DFT results

## ZrHfCSe in P-6m2
r2SCAN results
absorption cross section per unit volume of a small sphere in water from 400 to 700 nm: 21 μm²/μm³
absorption cross section per unit volume of a small sphere in water from 700 to 1350 nm: 5.4 μm²/μm³

## wurtzite indium nitride
PET-OMAD, harmonic, on a structure that the potential relaxed and DFT didn't results
remark: without LO-TO splitting
highest phonon wavenumber at q = 0 (without LO–TO splitting): 553 1/cm
experiment: InN (F-43m): highest zone-centre phonon = 457 cm⁻¹ (film, Raman scattering)

## lanthanum indate (LaInO3) in P21/m, T/K = 600
r2SCAN results
lattice component of thermal conductivity (κ_l): 3.2 W m⁻¹ K⁻¹
lattice thermal conductivity κ_pure of isotopically pure material: 3.2 W m⁻¹ K⁻¹
phonon thermal conductivity κ_ph in grains of size 100 nm: 2.4 W m⁻¹ K⁻¹
thermal diffusivity α (lattice only): 1.3 mm²/s
isochoric heat capacity Cv: 2.41 MJ/(m³ K)
anharmonic phonon linewidth as a percentage of phonon frequency (weighted by heat capacity): 6.1

## ordered VFeCoGa0.5Al0.5 in P-4m2
r2SCAN results
EFG V_zz (Fe): 0.41 ×10²¹ V/m²
iron electric field gradient (EFG) asymmetry parameter: 0.26
EFG V_zz (Co): -0.35 ×10²¹ V/m²
cobalt electric field gradient (EFG) asymmetry parameter: 0.77
Co quadrupolar coupling constant C_Q (absolute value): 3.54 MHz
highest NQR transition frequency for Co: 0.711 MHz